formula & space group & case & method & remark & atomic volume [Å3/atom] & experiment \\
\hline
Cu2PdSc2 & I4/mmm & - & PBEsol & - & 15.7 & - \\
Y2NiGe3 & P6/mmm & +3% biaxial strain in the (11-20) plane & r2SCAN & - & 20.5 & - \\
LiGaSSe & I212121 & - & SevenNet-0 (machine-learned potential) & - & 22.3 & - \\
Zn2Cd2OTe3 & C2 & - & r2SCAN & - & 26.0 & - \\
C2H6Zn & P21/c & at a pressure of 2 GPa & rVV10 & - & 8.4 & - \\
Ga2In6O8Pt & Fm-3m & - & r2SCAN & - & 14.8 & - \\
zincblende BeS & F-43m & - & PET-OMat-S (machine-learned potential) & - & 14.5 & - \\
CuAgO3 & C2 & 1 + 1 superlattice & MACE-MPA-0+D3(BJ) (machine-learned potential) & - & 11.5 & - \\
ClIrLa2 & R-3m & - & r2SCAN+rVV10 & - & 27.9 & - \\
AgAu3 & I4/mmm & - & r2SCAN+D3(BJ) & - & 17.1 & - \\
Pb2Sn2Te5Zn & P3m1 & - & PBEsol & - & 31.9 & - \\
Ca3Au3Ge & C2/m & - & r2SCAN & - & 23.9 & - \\
CaMn2O6Sn & R3 & - & HSE06 & - & 11.6 & - \\
IrMo2Rh & Cmmm & - & PBEsol & - & 14.4 & - \\
Al4Hf4Ir4Mn2NiPt & I-42m & - & MACE-MPA-0 (machine-learned potential) & - & 15.4 & - \\
La5Pb3Se & P63/mcm & - & r2SCAN & - & 32.9 & - \\
Y2Be2GeO7 & P-421m & - & r2SCAN & - & 10.9 & volume 10.94 Å³/atom (diffraction) \\
BaN2Sn2 & R-3m & - & LDA & - & 19.0 & - \\
orthorhombic PdSi & - & - & PET-OMat-S (machine-learned potential) & - & 15.1 & volume 14.51 Å³/atom (diffraction) \\
Al2As3B4PSb2 & Cm & - & r2SCAN & - & 17.9 & - \\
CI3F3Si & C2/m & - & PET-OMAD-S+D3(BJ) (machine-learned potential) & doubtful: it relaxed to a cell whose proportions differ from the given one's by over 8% & 26.4 & - \\
Rb4CuGe2O7 & P-1 & - & r2SCAN+U & - & 19.7 & - \\
ordered Mg0.4Hg0.6S & I-4m2 & - & PBEsol+D3(BJ) & doubtful: it relaxed to a cell whose proportions differ from the given one's by over 8% & 23.2 & - \\
NaSrAlF6 & P312 & - & HSE06 & - & 14.1 & NaSrAlF6 (Pna21): volume 12.72 Å³/atom (diffraction) \\